Calculated properties

compound, space group, case, functional, result, lab value
Ti₂HfO₃N₂, Cmcm, -, DFT-r2SCAN, formation energy from the elements -2.7 eV/atom, -
InAlO3, R3m, -1.5% biaxial strain in the (0001) plane, DFT-PBEsol, "lowest Γ-point phonon frequency excluding acoustic modes (imaginary reported as negative) 179.7 cm^-1; κl,avg (300 K) 30.62 W/(m K); phonon thermal conductivity κph in the plane normal to c at 300 K 33.63 W/(m K); lattice thermal conductivity κL along c at 300 K 24.60 W/(m K); directionally averaged lattice thermal conductivity at 300 K without isotope scattering 30.68 W/(m K)", -
rock-salt strontium monoselenide, -, biaxially strained by +3% in the (001) plane, DFT-PBEsol, mean atomic volume 31 A^3/atom, unstrained SrSe (Fm-3m): volume 30.23 Å³/atom (diffraction)
wurtzite silver monoiodide, -, -, DFT-r2SCAN, formation energy from the elements -0.3 eV/atom, "formation enthalpy -14.91 kcal/mol (iodargyrite, 298 K)"
CsPH2, Cmcm, -, DFT-r2SCAN, formation energy from the elements -0.4 eV/atom, -
InLaLi₂, Fm3̄m, -, DFT-r2SCAN, electrical resistivity at 300 K 80 uOhm cm, -
Tl₂NaSbCl₆, Fm3̄m, -, HSEsol, formation energy from the elements -1.1 eV/atom, -
Bi2Sb4Se6Te3, C2/m, "sheet, 1 layer", PBE+D3(BJ), cleavage energy 0.4 J m-2, -
Sn₂In₂RbAs₅, P4̄m2, -, DFT-r2SCAN, theoretical density 5.12 g/cc; energy above the lowest-energy combination of other phases 96 meV atom⁻¹; crystal binding energy relative to isolated atoms 2.91 eV/atom; DOS at the Fermi level 0.17 per eV per atom, -
SnTiSr₂O₆, I4/m, +0.8% [100] uniaxial strain, r2SCANh, calculated minimum direct energy gap 4.420 eV, -
BiTeI, R-3m, -, rev-vdW-DF2, magnetic moment 0.0 μB/atom, -
VHfH₃, P4/nmm, -, DFT-r2SCAN, formation energy from the elements -0.4 eV/atom, -
titanium(IV) selenide, -, atomically thin sheet, DFT-PBEsol, lowest Γ-point phonon frequency excluding acoustic modes (imaginary reported as negative) 136.4 cm^-1, -
ordered In₀.₅Ga₀.₅N, I4̄2d, "V_Ga⁰ center, 32-atom simulation cell", DFT-r2SCAN, "avg. 1NN radial relaxation around the defect (+ outward, − inward) 0.248 Å; maximum host-atom displacement Δr_max 0.248 Å", -
L21-AlNi₂Ti, -, -, SevenNet-0 (machine-learned potential), lowest Γ-point phonon frequency excluding acoustic modes (imaginary reported as negative) 53.27 cm^-1, -
Zn₂PBr, R3m, "atomically thin sheet, 4-layer", BLYP+D3, cleavage energy 0.5 J m-2, -